{"formula": "silver carbonate", "sg": "C2/c", "xc": "r2SCAN meta-GGA", "calculated least direct gap [eV]": 1.30}
{"formula": "KAgPaTe3", "sg": "Cmcm", "xc": "HSE06 hybrid DFT", "calculated least direct gap [eV]": 1.99}
{"formula": "Na2HfSeS2", "sg": "C2/m", "xc": "HSE06 hybrid DFT", "calculated least direct gap [eV]": 3.10, "calculated band gap with spin-orbit coupling [eV]": 2.75, "calculated least direct gap with spin-orbit coupling [eV]": 3.06}
{"formula": "C14H11NO", "sg": "P-1", "xc": "HSE06 hybrid DFT", "calculated least direct gap [eV]": 3.79, "calculated band gap with spin-orbit coupling [eV]": 3.79}
{"formula": "C16H9CrMnO7", "sg": "P-1", "xc": "r2SCAN+rVV10", "calculated least direct gap [eV]": 2.68}
{"formula": "LuBi3O6", "sg": "Ia-3", "xc": "HSE06 hybrid DFT", "calculated least direct gap [eV]": 3.58, "calculated band gap with spin-orbit coupling [eV]": 3.15}
{"formula": "Sm3GaO6", "sg": "Cmc21", "xc": "HSE06 hybrid DFT", "remark": "4f levels left out", "calculated least direct gap [eV]": 5.50}
{"formula": "C18H20CdN6O8", "sg": "P-1", "xc": "HSE06 hybrid DFT", "calculated least direct gap [eV]": 4.07, "calculated band gap with spin-orbit coupling [eV]": 4.03}
{"formula": "rock-salt RbI", "sg": "Fm-3m", "case": "on the r2SCAN+rVV10 structure", "xc": "r2SCAN0", "calculated least direct gap [eV]": 5.93, "measured": "band gap = 6.1 eV (rocksalt)"}
{"formula": "AgCoPaO4", "sg": "Imma", "xc": "HSE06 hybrid DFT", "calculated least direct gap [eV]": 3.30, "calculated band gap with spin-orbit coupling [eV]": 3.19}
{"formula": "Sr2NbN3", "sg": "C2/c", "xc": "HSE06 hybrid DFT", "calculated least direct gap [eV]": 3.41, "calculated band gap with spin-orbit coupling [eV]": 3.36}
{"formula": "C14H13Cl2NO3", "sg": "P-1", "xc": "r2SCAN+rVV10", "calculated least direct gap [eV]": 2.41}